DFT results

Crystal & Space group & Case & lab value & Method & Remark & Result \\
\hline
monoclinic Ag2PbO2 & #15 & - & - & DFT-r2SCAN & - & bulk modulus 48 GPa \\
monoclinic RhSnTe & #14 & mobile electrons & - & r2SCAN + SOC & The undoped crystal's own electrons and holes change the coefficient by 10 μV/K or more up to 10¹⁸ per cm³ at 300 K, up to 10¹⁹ at 600 K and up to 10²⁰ at 900 K, and the second set's often at heavier doping and lower temperature too. Those values, of which some even have their sign reversed, hang on the gap, and on giving electrons and holes the same relaxation time. r2SCAN usually makes a gap too narrow. HSE06 gives these bands a gap of 0.49 eV & Seebeck coefficient at 300 K (doping 1e+18 per cm³) -398 μV/K; Seebeck coefficient at 300 K (doping 1e+19 per cm³) -239 μV/K; Seebeck coefficient at 300 K (doping 1e+20 per cm³) -123 μV/K; Seebeck coefficient at 300 K (doping 1e+21 per cm³) -61 μV/K \\
Nb4V3Rh & P4/mmm & - & - & DFT-r2SCAN & - & field gradient Vzz (Nb) 1.59 ×10²¹ V/m²; field gradient's asymmetry (Nb) 0.45; quadrupole coupling size (Nb) 12.3 MHz; highest NQR line (Nb) 2.01 MHz; field gradient Vzz (Rh) 1.82 ×10²¹ V/m²; field gradient's asymmetry (Rh) 0.00 \\
cubic Na6O(PO4)Cl & #216 & - & - & DFT-HSE06 & - & calculated least direct gap 4.08 eV; calculated band gap with spin-orbit coupling 4.03 eV \\
tetragonal CrFe2Ni9 & #123 & - & - & MACE-MPA-0 (machine-learned potential) & - & volume 11.2 Å³/atom \\
orthorhombic ZnIn2As2Br2 & #31 & - & - & DFT-r2SCAN & - & volume 30.7 Å³/atom \\
a-Ge11As30Te43S16 (at.%) & - & - & - & r2SCAN+rVV10 & a learned potential made the glass & density 4.81 g/cm³ \\
Li2WO4 & Fd-3m & temperature: 300 & - & r2SCAN+U & - & lattice thermal conductivity along c at 300 K by the Boltzmann equation in r2SCAN+U 1.93 W/(m K) \\
orthorhombic SiSe2 & - & - & formation enthalpy = -180 kJ/mol (298 K, thermochemical tables) & r2SCAN+rVV10 & - & energy of formation -0.49 eV/atom \\
orthorhombic MgAlNbWN4 & #51 & - & - & DFT-r2SCAN & - & volume 9.6 Å³/atom \\
monoclinic RhGe2 & #12 & - & - & DFT-r2SCAN & - & elastic constant (C11) 282 GPa; elastic constant (C12) 110 GPa; elastic constant (C13) 79.7 GPa; elastic constant (C22) 170 GPa; elastic constant (C23) 106 GPa; elastic constant (C33) 230 GPa \\
monoclinic Ni5Zn & #12 & - & - & DFT-r2SCAN & - & site moments (Zn) -0.04 μB \\